Measured properties

| composition | cell volume, measured |
|---|---|
| ScNi5 (P6/mmm, Z = 1, diffraction) | 74.04 Å³, or 12.34 Å³ per atom |
| Cs3NdCr3O12 (C2/c, 152 atoms per cell, diffraction) | 2875 Å³, or 18.92 Å³ per atom |
| HgBa2Ca2Cu3O8 (Hg-1223, tetragonal, P4/mmm, Z = 1) | 235.4 Å³, or 14.71 Å³ per atom |
| La2Ni5C3 (tetragonal P4/mbm, P4/mbm, Z = 2, powder X-ray diffraction) | 279 Å³, or 13.95 Å³ per atom |
| DyNi4In (MgCu4Sn type, F-43m, 24 atoms per cell) | 344.8 Å³, or 14.37 Å³ per atom |
| Na5LuMo4O16 (I41/a, Z = 4, diffraction) | 1460 Å³, or 14.04 Å³ per atom |
| KAlF4 (P4/mbm, 12 atoms per cell, diffraction) | 156.8 Å³, or 13.06 Å³ per atom |
| LiI (rock-salt, Fm-3m, Z = 4) | 219.4 Å³, or 27.42 Å³ per atom |
| Lu2CoB6 (Pbam, Z = 4, diffraction) | 355.3 Å³, or 9.87 Å³ per atom |
| MnCr2O4 (spinel, Fd-3m, 56 atoms per cell) | 598.2 Å³, or 10.68 Å³ per atom |
| BaHBr (PbFCl type, P4/nmm, Z = 2) | 154.7 Å³, or 25.79 Å³ per atom |
| La2Si2O7 (P41, Z = 8, diffraction) | 1157 Å³, or 13.14 Å³ per atom |
| Sr (fcc (A1), Fm-3m, 4 atoms per cell, 293 K) | 225.4 Å³, or 56.36 Å³ per atom |
| Zr3Pb (A15, Pm-3n, 8 atoms per cell) | 180.9 Å³, or 22.62 Å³ per atom |
| LaInO3 (orthorhombic perovskite, Pnma, 20 atoms per cell, single crystal, Pnma setting) | 279.6 Å³, or 13.98 Å³ per atom |
| EuMg2Bi2 (trigonal CaAl2Si2-type, P-3m1, 5 atoms per cell, 300 K, powder XRD) | 154.8 Å³, or 30.96 Å³ per atom |
| Ag3PO4 (P-43n, Z = 2, diffraction) | 218.8 Å³, or 13.68 Å³ per atom |
| SnMo6S8 (R-3, hexagonal axes, Z = 3, diffraction) | 834.2 Å³, or 18.54 Å³ per atom |
| CsBr (CsCl type, Pm-3m, 2 atoms per cell, 288 K) | 78.79 Å³, or 39.39 Å³ per atom |
| Hg2Cl2 (D3_1 type, I4/mmm, 8 atoms per cell) | 218 Å³, or 27.25 Å³ per atom |
| Cs2NaCoF6 (12L elpasolite, Cs2NaCrF6 type, R-3m, hexagonal axes, Z = 6) | 1022 Å³, or 17.03 Å³ per atom |
| FeC2N4H2 (Pnnm, 18 atoms per cell, 293 K, diffraction) | 195.2 Å³, or 10.84 Å³ per atom |
| NdAgSb2 (P4/nmm, Z = 2, polycrystal, quoted from Sologub et al.) | 199.8 Å³, or 24.97 Å³ per atom |
| Mn (α-Mn, I-43m, 58 atoms per cell) | 710.2 Å³, or 12.24 Å³ per atom |